First-principles data

Within DFT-r2SCAN, K₂Ni(CN)₂ (space group I4/mmm) is found to have a calculated direct gap Eg^dir of 0.93 eV.

AgAlSiTe₄ (space group I-4) was studied in DFT-HSE06, where its calculated direct gap Eg^dir equals 2.33 eV and its calculated band-gap energy (incl. SOC) equals 1.90 eV.

Within DFT-HSE06, Zn₂GaTaN₄ (zinc gallium tantalum nitride) (space group I-42m) is found to have a calculated direct gap Eg^dir of 3.58 eV.

Within DFT-HSE06, CsRbPtC₂ (cesium rubidium platinum carbide) (space group P-3m1) is found to have a calculated direct gap Eg^dir of 1.87 eV.

Within DFT-HSE06, CaZn(CO₃)₂ (space group P-4) is found to have a calculated direct gap Eg^dir of 5.90 eV, a ρ_calc of 2.60 g/cm³ and an energy relative to competing phases of 132 meV atom⁻¹. As measured, CaZn(CO3)2 (minrecordite, R-3) has a density of 3.445 g/cm³ (calculated from measured cell, X-ray density).

Rb₂SnTe₅ (rubidium tin telluride) (space group I4/mcm) was studied in DFT-HSE06, where its calculated direct gap Eg^dir equals 1.11 eV and its calculated band-gap energy (incl. SOC) equals 1.05 eV.

Within DFT-HSE06, Ag2Te3 (space group C2) is found to have a calculated direct gap Eg^dir of 1.18 eV.

rock-salt BN was studied in DFT-HSE06, where its calculated direct gap Eg^dir equals 7.26 eV. In experiments on BN (hexagonal layered, P63/mmc), the smallest direct gap is 6.36 eV (film, 300 K, photocurrent excitation spectroscopy).

Within r2SCAN+rVV10, LiVO3 (space group C2/c) is found to have a calculated direct gap Eg^dir of 2.90 eV. Experimentally, LiVO3 (C2/c) has a band gap of 3.1 eV (powder, 295 K, diffuse reflectance).

CsCuZnSe₂ (cesium copper zinc selenide) (space group Cccm) was studied in DFT-HSE06, where its calculated direct gap Eg^dir equals 2.49 eV.

Within DFT-PBEsol, RbCdScSe₃ (rubidium cadmium scandium selenide) (space group Cmcm) is found to have a calculated direct gap Eg^dir of 1.61 eV.

NbBr₄ (niobium bromide) (space group C2/m) was studied in HSE06+D3, where its calculated direct gap Eg^dir equals 1.79 eV, its ρ_calc equals 4.96 g/cm³ and its energy relative to competing phases equals -17 meV atom⁻¹. Experimentally, NbBr4 (phase not stated) has a density of 4.72 g/cm³.

Within DFT-r2SCAN, LaAgCdAs2 (space group P3m1) is found to have a calculated direct gap Eg^dir of 0.86 eV.

Zn₃In₂S₆ (zinc indium sulfide) (space group P3m1) was studied in DFT-HSE06, where its calculated direct gap Eg^dir equals 0.77 eV. In the lab, Zn3In2S6 (P3m1) shows a band gap of 2.8 eV (optical absorption).

Within DFT-HSE06, CuZn₂AlS₄ (copper zinc aluminum sulfide) (space group Pmn2₁) is found to have a calculated direct gap Eg^dir of 3.22 eV.

Within DFT-HSE06, NaLi₃TiO₄ (sodium lithium titanium oxide) (space group I4/m) is found to have a calculated direct gap Eg^dir of 6.19 eV.

Within DFT-HSE06, CsVF₆ (cesium vanadium fluoride) (space group R-3) is found to have a calculated direct gap Eg^dir of 5.23 eV.

Within DFT-HSE06, LiCaAlN2 (space group P21/c) is found to have a calculated direct gap Eg^dir of 4.03 eV.

Within DFT-HSE06, SrS₅O₁₆ (space group P1) is found to have a calculated direct gap Eg^dir of 7.08 eV.

Be(OH)₂ (space group Cmc2₁) was studied in DFT-HSE06, where its calculated direct gap Eg^dir equals 6.22 eV.

MgV₄O₅ (magnesium vanadium oxide) (space group I4/m) was studied in DFT-r2SCAN, where its calculated direct gap Eg^dir equals 1.66 eV.

Within DFT-HSE06, cubic CsPbF₃ (space group Pm-3m) is found to have a calculated direct gap Eg^dir of 3.81 eV.

Within DFT-r2SCAN, LiAsF6 (space group Fm-3m) is found to have a calculated direct gap Eg^dir of 6.44 eV.

Within DFT-HSE06, Cs₂HfSe₂S (space group Cmcm) is found to have a calculated direct gap Eg^dir of 2.45 eV.